Simulation summary

At the DD-RSH-CAM level, an Al$_{\mathrm{Mg}}$ center in AgMg$_2$InSe$_4$ (No. 121) shows a transition level above valence band (+1/0) of 2.85 eV and a transition level below conduction band (+1/0) of 0.04 eV.
At the HISS level, MgCd$_2$Se$_3$ (No. 36) shows a theoretical band gap of 2.67 eV.
According to r2SCAN+rVV10, Y$_2$TeS$_2$ (No. 71) has an elastic constant (C44) of 9.6 GPa, an elastic constant (C55) of 40.0 GPa and an elastic constant (C66) of 27.9 GPa.
At the r²SCAN level, Al2Cr4Se9 (P-3c1) shows a hole mass (in the ab plane) of 0.83 m_e and a hole mass (along c) of 0.32 m_e.
According to vdW-DF-cx, CsCl-type TlBr (Pm-3m) has a bulk modulus of 26 GPa. Measurements on it find a bulk modulus of 22.47 GPa (CsCl type, single crystal, 293 K, adiabatic, ultrasonic pulse).
According to r2SCAN+rVV10 shifted to the HSE06 gap, RbCaSbBr$_6$ (No. 149) has a refractive index at 589 nm (across c) of 2.05 and a refractive index at 589 nm (along c) of 2.02.
At the r²SCAN level, Mg$_3$Te$_2$Se (No. 71) shows a lowest optical phonon at the zone centre (negative if imaginary) of 48.31 cm⁻¹.
According to r²SCAN, gamma′-TiCo$_3$ (remark: doubtful) has a density of states within about 0.2 eV of the Fermi level of 0.835 states/eV per atom, a mean Fermi velocity of 2.806 10⁵ m/s, a spin polarisation near the Fermi level of -92.13 %, a shear modulus (Hill average) of 60.49 GPa, a Young's modulus (Hill average) of 164.9 GPa and an elastic constant C11 of 220.2 GPa.
According to r2SCAN+U, Ga$_4$V$_2$O$_9$ (No. 15) (remark: the magnetic order is undecided) has a largest atomic moment of 1.51 μB, a magnetisation of 0.32 T and a lead of parallel spins over the best other order of -1 meV per magnetic atom.
At the r²SCAN level, monocalcium aluminate (No. 11) shows a mean Bader charge (Ca) of 1.59 e, a mean Bader charge (Al) of 2.58 e and a mean Bader charge (O) of -1.69 e.
At the r2SCAN+rVV10 level, KAuPuSe$_3$ (No. 63) shows a mean Bader charge (K) of 0.82 e, a mean Bader charge (Au) of -0.17 e, a mean Bader charge (Pu) of 1.79 e and a mean Bader charge (Se) of -0.81 e.
According to r2SCAN+U, Bi$_2$FeSbO$_8$ (No. 65) has an elastic constant (C44) of 46.6 GPa, an elastic constant (C55) of 102 GPa and an elastic constant (C66) of 28.8 GPa.
According to HSE06, Bi$_2$MoO$_6$ (No. 61) has a theoretical band gap of 0.99 eV. As measured, Bi2MoO6 (orthorhombic Aurivillius (gamma), Pca21) has a band gap of 2.48 eV (powder, UV-vis diffuse reflectance).
At the r²SCAN level, bismuth orthoborate (No. 160) shows a mean Bader charge (Bi) of 2.06 e, a mean Bader charge (B) of 2.42 e and a mean Bader charge (O) of -1.49 e.
According to r²SCAN, LiPd$_6$Pt (No. 225) has a field gradient Vzz (Li) of 0.00 ×10²¹ V/m², a field gradient Vzz (Pd) of 1.94 ×10²¹ V/m², a field gradient's asymmetry (Pd) of 0.82, a quadrupole coupling size (Pd) of 31.0 MHz, a highest NQR line (Pd) of 8.43 MHz and a field gradient Vzz (Pt) of 0.00 ×10²¹ V/m².
At the r²SCAN level, orthorhombic dimolybdenum carbide(111) surface (Mo termination above Mo, Mo and 2 C) shows a surface energy of 2.73 J/m².
According to r²SCAN, Ba$_4$CaNb$_3$O$_{12}$ (No. 229) has a volume of 14.4 Å³ per atom.
At the r2SCAN+U+rVV10 level, VSbO5 (P21/c) shows a magnetic moment of 0.00 μB per atom.
At the PBEsol+SOC level, Cd$_3$MnS$_3$Se (No. 38) (+2% biaxial strain in the (001) plane) shows a largest spin moment on one atom of 4.264 μB and a largest orbital moment on one atom, in size of 0.003 μB.
At the r²SCAN level, CaZrTeO$_6$ (No. 149) shows an energy above hull of 49 meV/atom, a cohesive energy of 5.52 eV/atom, a density of 4.78 g/cm³ and a formation energy with spin-orbit coupling of -2.505 eV/atom.
At the r²SCAN level, La$_5$In$_3$Br (No. 193) shows a volume of 32.4 Å³ per atom. In experiments on it, the volume is 31.74 Å³/atom (293 K, diffraction).
According to PET-OMat-S (machine-learned potential), CsLaCdSe$_3$ (No. 63) has a formation energy of -1.44 eV per atom.
According to r2SCAN+rVV10 with HSE06 band edges, a hexagonal MoS$_2$(0001)/AlInAs$_2$(112) [zincblende (110)] stack has a valence offset (film less substrate) of -0.29 eV and a conduction offset (film less substrate) of -0.24 eV.
At the r2SCAN+rVV10 with HSE06 band edges level, a Va$_{\mathrm{C}}$ center in C$_6$H$_6$NNaO$_3$S (No. 14) (site 4e at 0.42 0.5 0.81, in equilibrium with the phases into which the crystal would decompose) (remark: further charges may be stable) shows a formation energy with Fermi level at valence band top (charge 0) of 0.75 eV.
At the r2SCAN with HSE06 band edges level, an O$_{\mathrm{P}}$ center in RuP$_3$ (No. 2) (site 2i at 0.18 0.05 0.94) (remark: further charges may be stable) shows a zero phonon line (hole capture at charge 0) of 1.28 eV, a relaxation energy (hole capture at charge 0) of 0.19 eV, a mean phonon energy (hole capture at charge 0) of 37 meV, a lower bound on the Huang Rhys factor (hole capture at charge 0) of 5.0, a classical barrier to nonradiative capture (hole capture at charge 0) of 1.62 eV and an emission peak if radiative (hole capture at charge 0) of 1.10 eV.
According to r²SCAN, SrAu$_2$Sn$_2$ (No. 11) has an absorption of a small sphere in water (400 to 700 nm) of 21 μm²/μm³ and an absorption of a small sphere in water (700 to 1350 nm) of 6.0 μm²/μm³.
At the MACE-MPA-0 (machine-learned potential) level, Mg$_6$GeO$_8$ (No. 225) (-1.6% biaxial strain in the (001) plane) shows a volume of 10.0 Å³ per atom.
At the r²SCAN level, Mg4ZnO5 (C2/m) (at 600 K) shows a lattice thermal conductivity of 7.8 W/(m K), an isotopically pure lattice thermal conductivity of 7.9 W/(m K), a lattice thermal conductivity in 100 nm grains of 5.8 W/(m K), a lattice thermal diffusivity of 1.9 mm²/s, an isochoric heat capacity of 4.10 MJ/(m³ K) and a heat capacity weighted anharmonic linewidth percent of frequency of 3.5.
According to r²SCAN, La2Pt3ZnP4 (P-4m2) has an electrons per atom (filled shells, Zn 3d) of 9.9, a band centre from the Fermi level (filled shells, Zn 3d) of -8.15 eV, an electrons per atom (filled shells, P 3p) of 3.7 and a band centre from the Fermi level (filled shells, P 3p) of -4.70 eV.
According to HSE06, BaBi2W4O16 (C2/c) has a theoretical least direct gap of 4.47 eV.
At the r2SCAN+U and HSE06 level, CaCoF$_6$ (No. 148) shows a highest polar longitudinal frequency of 706 cm-1.
According to r2SCAN+rVV10, SnON (C2/m) has a volume of 18.6 Å³ per atom.